DFT results

* MgIr$_2$Al (P4/mmm): r²SCAN Drude plasma frequency 7.12 eV, RMS Fermi velocity 11.1 ×10⁵ m/s, electrical resistivity times electron MFP 10.9 ×10⁻¹⁶ Ω m², minimum plasma energy ħω_p 6.69 eV, plasma frequency along the direction where it is highest 7.33 eV, ρλ product along the best axis 10.3 ×10⁻¹⁶ Ω m²
* LaCo$_6$Ge$_6$ (P6/mmm): r²SCAN NN Ge–Ge separation 2.37 angstrom, minimum Co–Ge interatomic distance 2.45 angstrom, minimum La–Ge interatomic distance 2.76 angstrom
* Rb$_3$V$_2$Br$_9$ (P6$_3$/mmc): HSE06 calculated min. direct gap 2.36 eV
* Al2SnSi2O8 (C2/c), temperature: 300: Boltzmann equation in PET-MAD, on a structure that the potential relaxed and DFT didn't wave-like tunneling fraction of κ$_L$ at 300 K from the Boltzmann transport equation with a machine learning potential 27.26 %, MLIP-BTE ratio of four-phonon to total scattering for heat-conducting modes at T = 300 K 12.7 %, phonon MFP at 50% of cumulative κ$_L$ at 300 K from the Boltzmann transport equation with an MLIP 12.6 nm, lattice thermal conductivity along the a axis at 300 K from the Boltzmann transport equation with a machine learning interatomic potential 2.19 W/mK, phononic thermal conductivity κ$_{ph}$ parallel to the crystallographic b axis at 300 K from the BTE with a machine learning potential (MLP) 2.04 W/mK, κ$_L$,c(300 K) from MLIP + phonon BTE 2.57 W/mK
* FeB-type ZrSi, dilute limit of Ga doping: r²SCAN (remark: it replaces Si; with a chemical potential of -1.24 eV for the replaced atom) enthalpy of dissolution of the solute from its elemental form -0.91 eV
* Sr₂CdWO₆(100) surface (P2₁/c): r²SCAN+rVV10 (remark: perhaps lowered by a distortion) surface energy per unit area 1.19 J/m^2
* K$_4$TeO$_5$ (I4): G0W0@r²SCAN G0W0 electron lifetime at 15 eV above the CBM 2.63 fs
* NiAl$_7$ (Fm$\bar{3}$m), neutral Al vacancy defect (next to 10 Al and 2 Ni), Al-rich case, periodic cell with 64 atoms: SevenNet-l3i5 (machine-learned potential) E$_f$ 0.05 eV
* mitrofanovite Pt$_3$Te$_4$: the Boltzmann equation for a metal (r²SCAN, scaled by Ziman's formula, with PBEsol's spin-orbit correction) electrical resistivity due to phonon scattering at 77 K in the Ziman approximation, using r2SCAN with any correction for spin-orbit interaction 4.60 μΩ cm
* Bi$_2$WO$_6$ (Aea2), -1.5% uniaxial strain parallel to [010]: GW (G0W0@HSE06) calculated E$_g$^dir 3.728 eV
* Nb6Mo5Rh (Immm), (001) surface, 20.3 Å film: LDA density of states within about 0.2 eV of the Fermi energy 0.760 states/eV per atom
* Li$_2$MnRhO$_6$ (C2): r²SCAN convex hull distance ΔE$_{hull}$ 162 meV per atom, cohesive energy of the solid 4.37 eV atom⁻¹, calculated density 4.34 g/cc
* BaPt$_2$GaSi (P4/nmm): r²SCAN Drude plasma frequency 4.32 eV, RMS Fermi velocity 4.69 ×10⁵ m/s, electrical resistivity times electron MFP 13.2 ×10⁻¹⁶ Ω m², minimum plasma energy ħω_p 2.86 eV, plasma frequency along the direction where it is highest 4.89 eV, ρλ product along the best axis 10.2 ×10⁻¹⁶ Ω m²
* MnFe2Cl6 (Ibam): r²SCAN+U+rVV10 convex hull distance ΔE$_{hull}$ 86 meV per atom, calculated density 3.16 g/cc
* (0001) shandite-type Co$_3$In$_2$S$_2$ surface, outermost layer In, subsurface S: r²SCAN workfunction 4.75 eV
* BaPdO3 (P63mc): PBEsol elastic stiffness coefficient c$_{33}$ 199.2 GPa, elastic stiffness coefficient c$_{44}$ 11.84 GPa, Poisson's ratio (Voigt–Reuss–Hill average) 0.321, v$_L$ (polycrystal) 4.039 km s⁻¹, transverse acoustic velocity v$_T$ in polycrystalline form 2.072 km s⁻¹, θ$_D$ from elastic constants 281.4 K
* Nb$_6$AgPd$_3$ (Amm2): HSE06 density of states within about 0.2 eV of the Fermi energy 0.544 states/eV per atom
* (UO2)2(C2O4)(OH)2·2H2O (P-1), holes: HSE06 + SOC max. power factor/τ (T = 300 K) 11 ×10¹⁰ W/(m K² s), max. power factor/τ (T = 600 K) 13 ×10¹⁰ W/(m K² s), max. power factor/τ (T = 900 K) 11 ×10¹⁰ W/(m K² s)
* CaCu$_4$As$_2$ (R$\bar{3}$m): r²SCAN + SOC (remark: The undoped crystal's own electrons and holes change the coefficient by 10 μV/K or more up to 10²¹ per cm³ at 300 K, up to 10²¹ at 600 K and up to 10²¹ at 900 K, and the second set's often at heavier doping and lower temperature too. Those values, of which some even have their sign reversed, hang on the overlap, and on giving electrons and holes the same relaxation time. r2SCAN can close a real gap. HSE06 gives these bands no gap) Seebeck coefficient at zero doping and T = 300 K -10 μV K⁻¹, Seebeck coefficient at zero doping and T = 600 K -18 μV K⁻¹, Seebeck coefficient at zero doping and T = 900 K -22 μV K⁻¹
* Ca$_2$BiVO$_6$ (Cmc2$_1$): r²SCAN average self-force constant of Ca 122 N/m, average self-force constant of Bi 246 N/m, average self-force constant of V 811 N/m, average self-force constant of O 203 N/m
* (100) PdAl surface (P2$_1$3), outermost layer PdAl, subsurface PdAl: r²SCAN azimuthally averaged tensile surface stress 1.0 N/m
* RbK₂PuBr₆ (P2₁/c): r²SCAN+rVV10 m(Pu) 4.80 Bohr magnetons
* Nd$_3$Tl$_5$ (Cmcm): r²SCAN (remark: 4f levels left out) calculated E$_g$^SOC 0.00 eV
* TiSb (P2$_1$3): r²SCAN Im ε$_{inter}$ at ħω = 0.5 eV 30, Im ε$_{inter}$ at ħω = 0.75 eV 24, Im ε$_{inter}$ at ħω = 1 eV 25, Im ε$_{inter}$ at ħω = 1.25 eV 25, Im ε$_{inter}$ at ħω = 1.5 eV 23, Im ε$_{inter}$ at ħω = 2 eV 19
* Ti$_2$PtAl (F$\bar{4}$3m): r²SCAN minimum Ti–Al interatomic distance 2.72 angstrom, minimum Ti–Pt interatomic distance 2.72 angstrom, NN Ti–Ti separation 2.72 angstrom
* La$_2$WO$_6$ (P2$_1$2$_1$2$_1$), 300 K: r²SCAN percentage ratio of third-order to harmonic forces under classical thermal sampling 15, percentage of the inverse lifetime of heat-carrying phonons due to four-phonon collisions 6, coherences' conductivity κ$_C$ as a percentage of total lattice thermal conductivity 16
* RuMo$_2$Se$_4$ (P$\bar{1}$): r²SCAN shifted to the HSE06 gap refractive index n (λ → ∞) 3.95, high-frequency dielectric constant 15.6, 589 nm refractive index 4.24, birefringence Δn at long wavelengths 0.306, birefringence value (Δn) at λ = 589 nm 0.860, photon energy hν at the 1 per micron onset of direct absorption 0.93 eV
* BiPtS (P2$_1$3): r²SCAN density of states at the Fermi level with spin-orbit coupling 0.47 per eV per atom
* half-Heusler YNiBi: PBEsol (remark: without LO-TO splitting) highest-frequency Γ mode without LO–TO splitting 186 cm^-1
* CuBiSeTe (R$\bar{3}$m), two-dimensional crystal, 2-layer-thick film: r²SCAN+D3(BJ) energy of cleavage 0.31 J/m^2
* AlN: vdW-DF-cx direction-averaged hole mass m$_h$ (harmonic mean) 0.638 m0, G$_{VRH}$ 119.9 GPa, modulus of elasticity (Hill average) 299.2 GPa, elastic stiffness coefficient c$_{11}$ 374.5 GPa, elastic stiffness coefficient c$_{12}$ 133.1 GPa, elastic stiffness coefficient c$_{13}$ 101.6 GPa [experiment: shear modulus 130 GPa, Young's modulus 350 GPa (hexagonal, ceramic), C11 410.5 GPa (single crystal, 300 K), C12 140 GPa (hexagonal, single crystal, extracted by fitting measured SAW data, surface acoustic wave velocities), C13 98.9 GPa (single crystal, ultrasonic pulse-echo)]
* (001) Hägg carbide chi-Fe$_5$C$_2$ surface, 4.9 Å thick film: PBEsol surface energy per unit area 2.99 J/m^2